First-principles data

At the GGA-PBEsol level, Ti$_{3}$GaB [No. 221] shows a lowest zone-centre optic mode frequency (negative when imaginary) of 151.9 cm^-1.
In experiments on Mg3N2 (Ia-3), the refractive index is 2.3 (film, at 886 nm, spectroscopic ellipsometry). According to r²SCAN, magnesium nitride [No. 194] has a lowest zone-centre optic mode frequency (negative when imaginary) of 143.3 cm^-1, a ⟨ε$_{∞}$⟩ of 4.941 and a zero-frequency electronic refractive index (directional average) of 2.223.
At the r2SCAN+D3(BJ) level, LiYTeSe [No. 160] shows a lowest zone-centre optic mode frequency (negative when imaginary) of 105.1 cm^-1, a ⟨ε$_{∞}$⟩ of 6.996, a zero-frequency electronic refractive index (directional average) of 2.645 and a linear birefringence (e-ray index minus o-ray index) of -0.257.
According to PET-OMat-S (machine-learned potential), CdHg$_{2}$SeTe$_{2}$ [No. 156] has a lowest zone-centre optic mode frequency (negative when imaginary) of 20.38 cm^-1, a directionally averaged lattice thermal conductivity κ$_{L}$ at 300 K of 0.989 W/(m·K), a phonon thermal conductivity perpendicular to the c-axis at 300 K of 1.025 W/(m·K), a lattice thermal conductivity κ$_{L}$ along c at 300 K of 0.916 W/(m·K) and an average κ$_{L}$ at 300 K (isotopically pure) of 0.993 W/(m·K).